First-principles data

r2SCAN+U gives AlFeCu$_2$O$_5$ (P$\bar{1}$, #2) a maximum on-site magnetic moment of 3.98 μ_B, a magnetic polarization J of 0.00 T and a ferromagnetic stabilization energy relative to the lowest competing magnetic order of -41 meV per magnetic atom.
r2SCAN meta-GGA gives Sr5CdP2F (I4/mcm) a maximum on-site magnetic moment of 0.57 μ_B and a magnetic polarization J of 0.00 T.
r2SCAN+rVV10 predicts that RuBiAgO$_4$ (Pnma, #62) has a maximum on-site magnetic moment of 1.08 μ_B, a magnetic polarization J of 0.00 T and a ferromagnetic stabilization energy relative to the lowest competing magnetic order of -28 meV per magnetic atom.
r2SCAN meta-GGA predicts that Ir$_2$FeMn$_3$ (Amm2, #38) (remark: the magnetic order is undecided) has a maximum on-site magnetic moment of 3.64 μ_B, a magnetic polarization J of 0.10 T, an abs(P(E$_F$)) of 37 % and a ferromagnetic stabilization energy relative to the lowest competing magnetic order of -300.1 meV per magnetic atom.
r2SCAN meta-GGA gives TiMnSr$_2$O$_6$ (P6$_3$/mmc, #194) a maximum on-site magnetic moment of 2.40 μ_B, a magnetic polarization J of 0.00 T and a ferromagnetic stabilization energy relative to the lowest competing magnetic order of -26.4 meV per magnetic atom.
r2SCAN+U gives Co$_5$CaO$_{10}$ (C2/c, #15) a maximum on-site magnetic moment of 1.03 μ_B, a magnetic polarization J of 0.00 T and a ferromagnetic stabilization energy relative to the lowest competing magnetic order of -19 meV per magnetic atom.
r2SCAN meta-GGA gives Y6Co2Ga (Immm) (remark: the magnetic order is undecided) a maximum on-site magnetic moment of 1.16 μ_B, a magnetic polarization J of 0.00 T, an abs(P(E$_F$)) of 0.00 % and a ferromagnetic stabilization energy relative to the lowest competing magnetic order of -2 meV per magnetic atom.
r2SCAN+rVV10 predicts that In$_2$BiTe$_4$ (I4/m, #87) has a maximum on-site magnetic moment of 0.43 μ_B, a magnetic polarization J of 0.00 T and a ferromagnetic stabilization energy relative to the lowest competing magnetic order of -5 meV per magnetic atom.
r2SCAN+rVV10 gives Y$_6$CN$_2$ (C2/m, #12) a maximum on-site magnetic moment of 0.13 μ_B, a magnetic polarization J of 0.00 T and an abs(P(E$_F$)) of 0.00 %.
r2SCAN+rVV10 gives CoLa$_2$CaO$_6$ (R$\bar{3}$, #148) (remark: the magnetic order is undecided) a maximum on-site magnetic moment of 0.86 μ_B, a magnetic polarization J of 0.09 T and a ferromagnetic stabilization energy relative to the lowest competing magnetic order of 1 meV per magnetic atom.
r2SCAN meta-GGA predicts that Rh$_3$CoSr$_6$ (P6$_3$/mcm, #193) has a maximum on-site magnetic moment of 2.21 μ_B, a magnetic polarization J of 0.00 T, an abs(P(E$_F$)) of 0.00 % and a ferromagnetic stabilization energy relative to the lowest competing magnetic order of -16 meV per magnetic atom.
r2SCAN meta-GGA predicts that Co7Al3 (C2/m) has a maximum on-site magnetic moment of 2.19 μ_B, a magnetic polarization J of 1.08 T, an abs(P(E$_F$)) of 37 % and a ferromagnetic stabilization energy relative to the lowest competing magnetic order of 45 meV per magnetic atom.
r2SCAN+rVV10 gives PtNiS$_2$Cl$_2$ (R$\bar{3}$m, #166) (remark: the magnetic order is undecided) a maximum on-site magnetic moment of 1.59 μ_B, a magnetic polarization J of 0.19 T and a ferromagnetic stabilization energy relative to the lowest competing magnetic order of 0.0 meV per magnetic atom.
r2SCAN+U predicts that Rb2NaMnF6 (I4/mmm) (remark: the magnetic order is undecided) has a maximum on-site magnetic moment of 3.30 μ_B, a magnetic polarization J of 0.31 T and a ferromagnetic stabilization energy relative to the lowest competing magnetic order of 0.0 meV per magnetic atom.
r2SCAN meta-GGA gives Mn2FeGa (I4/mmm) a maximum on-site magnetic moment of 3.37 μ_B, a magnetic polarization J of 0.00 T, an abs(P(E$_F$)) of 0.00 % and a ferromagnetic stabilization energy relative to the lowest competing magnetic order of -22 meV per magnetic atom. As measured, it has a saturation moment per atom of 0.1775 μB (tetragonal Heusler (D0_22-type), 5 K, magnetometry).
r2SCAN+U gives Mn$_3$NiMg$_4$O$_8$ (R$\bar{3}$m, #166) a maximum on-site magnetic moment of 4.23 μ_B, a magnetic polarization J of 0.00 T and a ferromagnetic stabilization energy relative to the lowest competing magnetic order of -21 meV per magnetic atom.